Simulation summary

| Compound | Space group | System | Method | Remark | Result | measured |
|---|---|---|---|---|---|---|
| SrCaMn(PO4)2 | P-1 | - | r2SCAN+U | - | energy above the convex hull 16 meV atom⁻¹; ρ 3.69 g/cc | - |
| NaYSn | P63/mmc | - | DFT (r2SCAN) | - | modulus of elasticity in shear 28 GPa; Young's modulus of elasticity 71 GPa | - |
| RaScF5 | No. 63 | - | hybrid DFT (HSE06) | - | calculated band gap 7.7 eV | - |
| C16H16ClNO2 | No. 2 | - | r2SCAN+rVV10 | - | energy above the convex hull 226 meV atom⁻¹; cohesive energy (E_coh) 4.93 eV atom⁻¹; ρ 1.45 g/cc | - |
| CaZrO3 | No. 167 | fixed SrZrO3 cell | r2SCAN+D3(BJ) | - | lowest q = 0 optical phonon frequency ν_opt (minus sign if imaginary) -128.1 cm-1; relative permittivity ε_r (electronic contribution, averaged over directions) 4.245; static refractive index n(0) averaged over directions 2.060; double refraction (n_e − n_o) -0.046 | unstrained CaZrO3 (orthorhombic perovskite, Pnma): refractive index 2.05 (at 589 nm, least principal value) |
| MoOs3 | No. 194 | - | DFT (r2SCAN) | - | Mo 4d partial density of states at the Fermi level per eV per Mo atom 0.48; Os 5d partial density of states at the Fermi level per eV per Os atom 0.76 | - |
| Rb2BaHgF8 | P2/m | - | DFT (r2SCAN) | - | energy above the convex hull 81 meV atom⁻¹; cohesive energy (E_coh) 3.39 eV atom⁻¹; ρ 4.81 g/cc; formation energy with SOC -2.482 eV atom⁻¹ | - |
| Na3Li2Fe3Zr2Ti2O15 | No. 150 | - | DFT (r2SCAN) | - | average volume per atom 11 Å3/atom | - |
| TiOsFeAl | No. 216 | +2.4% biaxial strain parallel to (001) | DFT-PBEsol | - | net magnetic moment μ 0.2 μ_B/atom | - |
| C12H11NO2S2 | No. 2 | - | r2SCAN+rVV10 | - | EFG V_zz (N) 6.57 ×10²¹ V/m²; η of the EFG at N 0.99; magnitude of C_Q(N) 3.24 MHz; maximum nitrogen nuclear quadrupole resonance (NQR) frequency 3.24 MHz | - |
| bcc Nb(110)/cubic Y3Al5O12(110) | - | - | r2SCAN+rVV10 | - | shortest nearest-neighbor distance across the interface 1.98 Å | - |
| TaVSe3 | No. 12 | - | r2SCAN+rVV10 | - | effective electron mass at 15° to the a direction 0.64 mₑ; electron mass parallel to the b-axis 1.4 mₑ; electron effective mass at 15° from c* 2.9 mₑ | - |
| Sr2CaAs2 | No. 72 | - | r2SCAN+rVV10 shifted to the HSE06 gap | - | refractive index n along [100] at λ = 589 nm 3.22; refractive index n along [010] at λ = 589 nm 3.19; refractive index at 589 nm for light polarized along c 3.40 | - |
| NaLiCa2Lu2Si2O8F4 | No. 4 | - | an estimate of Ce³⁺'s light (PBEsol ΔSCF and a learned potential's force constants) | - | Ce(III) luminescence Stokes shift (est.) 0.26 eV; estimated spectral width of each of the two luminescence bands of trivalent cerium at 300 K 214 meV | - |
| Zn2V3O8 | No. 12 | - | r2SCAN+U | - | effective mass of electrons 7.80 mₑ | - |
| Dy4NiGa12 | No. 229 | - | DFT (r2SCAN) | metallic, and in good metals electrons carry most of the heat | κ_e (Wiedemann–Franz, 300 K) 28 W m⁻¹ K⁻¹; bulk modulus divided by modulus of rigidity 1.45; longitudinal sound velocity 4.47 km/s; transverse wave speed c_T 2.68 km/s; v_m 2.96 km/s; Debye temperature θ_D 336 K; lower limit of lattice thermal conductivity 0.79 W m⁻¹ K⁻¹ | - |
| Zn2SnSiAs4 | I-42m | - | HSE06+SOC | - | intrinsic carrier conc. (T = 600 K) 2.1e+16 per cm³; intrinsic carrier conc. (T = 900 K) 4.5e+17 per cm³ | - |
| Y4Mg3Au | P4/mmm | - | DFT (r2SCAN) | - | elastic stiffness constant C11 80.4 GPa; elastic stiffness constant C12 42.9 GPa; elastic stiffness constant C13 41.1 GPa; elastic stiffness constant C33 61.1 GPa; elastic stiffness constant C44 39.8 GPa; elastic stiffness constant C66 41.5 GPa | - |
| LaSb2O6 | No. 162 | - | DFT (r2SCAN) | - | average QTAIM atomic volume of La 20.0 Å^3; average QTAIM atomic volume of Sb 10.6 Å^3; average QTAIM atomic volume of O 15.3 Å^3 | - |
| Mg2Pd5Bi | No. 55 | - | DFT (r2SCAN) | - | 4d orbital population per Pd atom (occupied states) 9.5; palladium 4d band centre (filled states only, Fermi level at zero) -3.08 eV; 6s orbital population per Bi atom (occupied states) 1.7; bismuth 6s band centre (filled states only, Fermi level at zero) -11.85 eV; 6p orbital population per Bi atom (occupied states) 3.5; bismuth 6p band centre (filled states only, Fermi level at zero) -4.31 eV | - |
| Ag24RuSb7O32 (110) | No. 5 | - | DFT (r2SCAN) | may be polar | surface energy 0.7 J/m^2 | - |
| Ca2Ir3ZnGe4 | No. 115 | - | DFT (r2SCAN) | - | average volume per atom 18 Å3/atom | - |
| Ce2H2IBr3 | No. 156 | - | hybrid DFT (HSE06) | - | calculated band gap 4.1 eV | - |
| Cu2HgSnSe3S | Cm | at 300 K | DFT (r2SCAN) | - | 3rd-order/2nd-order force ratio in percent for thermal displacements with classical statistics 25; four-phonon percentage of the total scattering rate of heat-carrying phonons 28; percentage contribution of tunneling to thermal conductivity 5 | - |
| C2H12Cl6N6Sn | No. 15 | - | r2SCAN+rVV10 shifted to the HSE06 gap | - | refractive index n (λ → ∞) 1.68; high-frequency relative permittivity 2.81; refractive index at a wavelength of 589 nm 1.70; birefringence Δn at long wavelengths 0.101; birefringence at 589 nm 0.105; Abbe no. 39 | - |
| Cu2ZnGeSe2S2 | Fmm2 | (010) surface, ending in Cu2Se2 over ZnGeS2, from the bulk band edges | DFT (r2SCAN) | - | surface ionization energy 5.4 eV | - |
| Ag2HgSnTeS3 | No. 8 | - | r2SCAN+rVV10 | - | average phonon frequency of the Ag atoms 70 cm-1; average phonon frequency of the Hg atoms 55 cm-1; average phonon frequency of the Sn atoms 137 cm-1; average phonon frequency of the Te atoms 108 cm-1; average phonon frequency of the S atoms 237 cm-1 | - |
| orthorhombic SnWO4 | - | - | hybrid DFT (HSE06) | - | calculated lowest direct bandgap 2.15 eV; calculated electronic band gap E_g with SOC included 2.05 eV | band gap 1.7 eV (α, orthorhombic); SnWO4 (β, cubic, P213): band gap 2.6 eV |
| Fe52Co18B8P22 glass | - | - | DFT (r2SCAN) | a learned potential made the glass | mass density 7.05 g/cc | - |
| MnPd5Zn6 | No. 71 | - | DFT (r2SCAN) | - | 3d orbital population per Mn atom (occupied states) 5.6; manganese 3d band centre (filled states only, Fermi level at zero) -3.31 eV; 4d orbital population per Pd atom (occupied states) 9.6; palladium 4d band centre (filled states only, Fermi level at zero) -3.38 eV; 3d orbital population per Zn atom (occupied states) 10; zinc 3d band centre (filled states only, Fermi level at zero) -7.53 eV | - |
| K3CeBi2Te6 | No. 12 | - | r2SCAN+rVV10 | - | nearest-neighbour bond length d(Bi–Te) 3.15 Å; nearest-neighbour bond length d(Ce–Te) 3.21 Å; nearest-neighbour bond length d(K–Te) 3.48 Å | - |
| Rb3Li2ZnF9 | No. 164 | - | DFT (r2SCAN) | - | local magnetic moment on Zn 0.37 μB | - |